PBEsol, quasi-harmonic to first order, at constant pressure gives AlB2-type HfB₂ an isobaric heat capacity Cp at 300 K (PBEsol) of 48.9 J/(mol K). In experiments on it, the heat capacity is 49.44 J/(mol K) (295.76 K, zone-refined sample).

PET-OMAD-S (machine-learned potential) gives HfSiO (space group P4/nmm) an absolute entropy at 298.15 K of 71.67 J/(mol K).

r2SCAN, quasi-harmonic to first order, at constant pressure, with the electrons' part, if any gives Tb₃Te₄Br (space group Pnma) a r2SCAN isobaric heat capacity at 300 K of 198.4 J/(mol K).

PET-OMAD-S (machine-learned potential) gives AlB2-type ScB₂ (under 10 GPa pressure) an absolute entropy at 298.15 K of 31.77 J/(mol K).

PET-OMAD-S (machine-learned potential) gives LuScP₂O₈ (space group I4̄m2) a mean coefficient of linear thermal expansion at T = 300 K of 9.608 ppm/°C, a linear thermal expansion coefficient perpendicular to the c axis at 300 K of 12.94 ppm/°C, a linear thermal expansion coefficient parallel to the c axis at 300 K of 2.943 ppm/°C, a Grüneisen constant γ at 300 K of 1.720, a heat capacity at 300 K under constant pressure of 205.6 J/(mol K) and an absolute entropy at 298.15 K of 193.3 J/(mol K).

PBEsol gives AuSb₂ (space group Pa3̄) (under 4 GPa pressure) a min. optical phonon freq. at Γ (imag. as negative) of 37.02 cm-1, a mean coefficient of linear thermal expansion at T = 300 K of 7.095 ppm/°C, a Grüneisen constant γ at 300 K of 1.338, a heat capacity at 300 K under constant pressure of 74.01 J/(mol K) and an absolute entropy at 298.15 K of 129.90 J/(mol K). In the lab, AuSb2 (Pa-3) at ambient pressure shows a heat capacity of 76.02 J/(mol K) (298.15 K, adiabatic calorimetry) and a standard entropy of 119.2 J/(mol K) (298 K).

PBEsol predicts that L12 AlCu3 (space group Pm-3m) has a mean coefficient of linear thermal expansion at T = 300 K of 14.56 ppm/°C, a Grüneisen constant γ at 300 K of 2.029, a heat capacity at 300 K under constant pressure of 95.96 J/(mol K) and an absolute entropy at 298.15 K of 121.96 J/(mol K). In experiments on AlCu3 (phase not stated), the heat capacity is 97.24 J/(mol K) (290 to 373 K, mean over 17-100 C).

PET-OMat, harmonic, on a structure that the potential relaxed and DFT didn't predicts that Na₂NiIrH₆ (space group Fm3̄m) (element: H) has a MLIP ratio of the top to the bottom of the first phonon gap (1 if gapless) of 1.15, a ZPE (MLIP) of 119.4 meV atom⁻¹, a vibrational entropy at 298 K by a learned potential of 144 J/(mol K), an octahedral tilt frequency ω_tilt (MLIP, negative if imaginary) of 494 cm-1, an average vibrational frequency of H from a machine-learning potential of 951 cm-1 and a mean force constant of H from a machine-learned potential of 64 N/m.

PBEsol gives BaSiF₆ (space group R3̄m) an absolute entropy at 298.15 K of 182.96 J/(mol K). Measurements on BaSiF6 (R-3m) find a standard entropy of 163 J/(mol K) (295 K, standard-value table reproduced from Lange's Handbook).

a learned potential, harmonic, at constant volume, on a structure that the potential relaxed and DFT didn't gives Cs₅Rb₂Ni₂F₁₁ (space group I4mm) a harmonic heat capacity at 298 K by a learned potential of 464 J/(mol K).

r2SCAN, harmonic, at constant volume predicts that NiPtInSb (space group P3m1) has a constant-volume heat capacity at 298 K (r2SCAN, harmonic approximation) of 96.0 J/(mol K).

a learned potential, quasi-harmonic to first order, at constant pressure, on a structure that the potential relaxed and DFT didn't gives Pd₂Al (space group Pnma) a constant-pressure heat capacity at 300 K from a machine-learning potential of 70.8 J/(mol K).

PET-OMat, quasi-harmonic to first order, at constant pressure (on a structure that the potential relaxed and DFT didn't) predicts that Zr₄AsTe₃ (space group P6̄m2) has a constant-pressure heat capacity at 300 K from a machine-learning potential of 192.0 J/(mol K).

PET-OMAD-S (machine-learned potential) gives B1 KF a mean coefficient of linear thermal expansion at T = 300 K of 38.18 ppm/°C, a Grüneisen constant γ at 300 K of 1.713, a heat capacity at 300 K under constant pressure of 50.18 J/(mol K) and an absolute entropy at 298.15 K of 68.18 J/(mol K). In the lab, KF (Fm-3m) shows a linear thermal expansion coefficient of 31.4 10⁻⁶/K (300 K), a Grüneisen parameter of 1.45 (298.15 K, thermodynamic), a heat capacity of 50 J/(mol K) (298 K) and a standard entropy of 66.55 J/(mol K) (298 K).

PET-OMat, anharmonic (SCPH), at 300 K, on a structure that the potential relaxed and DFT didn't gives AgPrBr₄ (space group P6̄) (temperature: 300) a MLIP-based SCPH volume V at T = 300 K of 28.76 Å³/atom and a vibrational entropy at 300 K by SCPH in a learned potential of 294.0 J/(mol K).

PBEsol, harmonic gives PtGeS (space group R3) an upper bound over lower bound of the lowest phononic bandgap from DFT-PBEsol (taken as 1 without a gap) of 1.07, an E_ZPE from PBEsol phonons of 41.2 meV atom⁻¹ and a vibrational contribution to the entropy at T = 298 K from DFT-PBEsol of 81.9 J/(mol K).

PBEsol, harmonic gives Na₂S (space group R3m) an upper bound over lower bound of the lowest phononic bandgap from DFT-PBEsol (taken as 1 without a gap) of 1, an E_ZPE from PBEsol phonons of 30.8 meV atom⁻¹, a vibrational contribution to the entropy at T = 298 K from DFT-PBEsol of 99.3 J/(mol K) and a constant-volume heat capacity at 298 K (PBEsol, harmonic approximation) of 70.5 J/(mol K). As measured, Na2S (Fm-3m) has a standard entropy of 23.5 cal/(mol K) (298 K) and a heat capacity of 82.8 J/(mol K) (298 K).

a learned potential, harmonic, at constant volume, on a structure that the potential relaxed and DFT didn't gives KNa5Al2F12 (space group R3) a harmonic heat capacity at 298 K by a learned potential of 416 J/(mol K).

PBEsol, quasi-harmonic to first order, at constant pressure, with the electrons' part, if any predicts that PmTiSbO₆ (space group P312) has an isobaric heat capacity Cp at 300 K (PBEsol) of 171.9 J/(mol K).

PET-OMAD-S (machine-learned potential) gives cubic Laves phase SrPd₂ a min. optical phonon freq. at Γ (imag. as negative) of 81.59 cm-1, a mean coefficient of linear thermal expansion at T = 300 K of 12.01 ppm/°C, a Grüneisen constant γ at 300 K of 1.585, a heat capacity at 300 K under constant pressure of 73.92 J/(mol K) and an absolute entropy at 298.15 K of 123.18 J/(mol K).

PBEsol, quasi-harmonic to first order, at constant pressure, with the electrons' part, if any gives Th₅Sb₄ (space group P6₃/mcm) an isobaric heat capacity Cp at 300 K (PBEsol) of 227.7 J/(mol K).

PBEsol gives CdZnSe₂ (space group P3m1) an absolute entropy at 298.15 K of 160.88 J/(mol K).

PBEsol, harmonic predicts that thortveitite-type Er₂Si₂O₇ has an upper bound over lower bound of the lowest phononic bandgap from DFT-PBEsol (taken as 1 without a gap) of 1.04, an E_ZPE from PBEsol phonons of 81.0 meV atom⁻¹, a vibrational contribution to the entropy at T = 298 K from DFT-PBEsol of 199 J/(mol K) and a constant-volume heat capacity at 298 K (PBEsol, harmonic approximation) of 190 J/(mol K).

a learned potential, harmonic, on a structure that the potential relaxed and DFT didn't gives xenotime YPO₄ (space group I4₁/amd) (element: Y) a MLIP ratio of the top to the bottom of the first phonon gap (1 if gapless) of 1.11, a ZPE (MLIP) of 92.4 meV atom⁻¹, a vibrational entropy at 298 K by a learned potential of 90.6 J/(mol K), an average vibrational frequency of Y from a machine-learning potential of 208 cm-1 and an rms displacement of Y along one axis at 298 K from a machine-learned potential of 0.061 Å. As measured, YPO4 (I41/amd) has a standard entropy of 93.84 J/(mol K) (298.15 K, experimental value quoted from Gavrichev et al. 2010).